Hf4ZrC5 (I4/m) | r²SCAN | ρλ product along the least favorable axis: 30.5 ×10⁻¹⁶ Ω m²
K2NiF4-type Ba2ZrS4(001) on monoclinic BiVO4(010) | r2SCAN+rVV10 with HSE06 band edges | valence band lineup (film measured from the substrate): 1.13 eV | conduction band lineup (film measured from the substrate): -0.642 eV
GaCuPd4As (P4/mmm, #123) | r²SCAN | average interband dielectric loss factor ε″ over the 800–2500 nm band: 34
SnRh5Mg6 (Immm, #71) | r²SCAN | ε2^inter(0.5 eV): 64 | ε2^inter(0.75 eV): 48 | ε2^inter(1 eV): 45 | ε2^inter(1.25 eV): 40 | ε2^inter(1.5 eV): 29 | ε2^inter(2 eV): 16
AlHf4C2 (Cmcm, #63) | r²SCAN | crystal density: 11.38 g/cm^3 | signed distance to the hull of all other phases (positive above): 69 meV per atom | cohesive energy (E_coh): 7.06 eV/atom | D(EF): 0.39 per eV per atom
SnSe2 (R-3m, #166) | HSE06+D3(BJ) | calculated band gap: 0.99 eV; vs expt.: SnSe2 (P-3m1): band gap = 1.23 eV (piezoreflectance and absorption)
wurtzite-stannite MnCu2GeSe4 | r²SCAN | stiffness matrix element C11: 99.5 GPa | stiffness matrix element C12: 49.0 GPa | stiffness matrix element C13: 40.9 GPa | stiffness matrix element C22: 94.9 GPa | stiffness matrix element C23: 41.2 GPa | stiffness matrix element C33: 118 GPa
LaTh2Mn3C6 (Amm2) | GGA-PBEsol | shear modulus of elasticity: 85 GPa | modulus of elasticity: 218 GPa
Cd6Te5Se (P31m, #157) | WC (remark: doubtful: it includes the strain energy of another functional's geometry) | mixing energy relative to CdSe and CdTe in the P63mc structure: 3.769 meV per atom
CoLiRbCl4 (P2_1/m, #11) | r2SCAN+U+rVV10 | magnitude of the Li quadrupole coupling constant: 0.015 MHz | highest-frequency Li NQR line: 0.009 MHz | Vzz at the Co nucleus: 1.16 ×10²¹ V/m² | EFG asymmetry parameter η at the Co site: 0.79 | magnitude of the Co quadrupole coupling constant: 11.8 MHz | highest-frequency Co NQR line: 2.36 MHz
TiAlCsO4 (Imm2, #44) | r²SCAN | n(Cs 5p) per atom summed over filled states: 5.9 | band center ε_5p − E_VBM of occupied Cs states: -6.57 eV | n(Al 3p) per atom summed over filled states: 0.7 | band center ε_3p − E_VBM of occupied Al states: -2.76 eV | n(Ti 3d) per atom summed over filled states: 2.1 | band center ε_3d − E_VBM of occupied Ti states: -2.70 eV
ZrMnZn4 (F-43m) | WC | density of states N(E) averaged over approximately EF ± 0.2 eV: 0.415 states/eV per atom | spin polarisation in the vicinity of the Fermi level: -55.91 % | largest local spin magnetic moment μ_spin: 2.554 μ_B
TaCa2Na3O6 (Fddd, #70), electron transport | HSE06 + spin-orbit coupling | thermoelectric power at 600 K and a carrier density of 1e+18 cm⁻³: -658 μV K⁻¹ | thermoelectric power at 600 K and a carrier density of 1e+19 cm⁻³: -461 μV K⁻¹ | thermoelectric power at 600 K and a carrier density of 1e+20 cm⁻³: -273 μV K⁻¹ | thermoelectric power at 600 K and a carrier density of 1e+21 cm⁻³: -121 μV K⁻¹
Y2SiP4O15 (P2_12_12, #18) | HSE | high-frequency dielectric constant: 2.45 | real part of the refractive index: 1.56 | birefringence: 0.023 | normal-incidence reflectivity from ε∞: 0.048 | electronic contribution to the polarizability: 24.3 Å³ per formula unit
monoclinic Ba2ZnO3(001) covered by cubic ScAl3(100) | r2SCAN+rVV10 with HSE06 band edges (remark: this method failed a lab check: a barrier's change between two metals on one substrate) | Schottky barrier height for electrons: 1.23 eV | Schottky barrier height for holes: 3.24 eV
Ga2MnSbO8 (Cmmm, #65) | optB86b-vdW+U | density of states N(E) averaged over approximately EF ± 0.4 eV: 0.384 states/eV per atom | spin polarisation in the vicinity of the Fermi level: 51.18 % | largest local spin magnetic moment μ_spin: 2.935 μ_B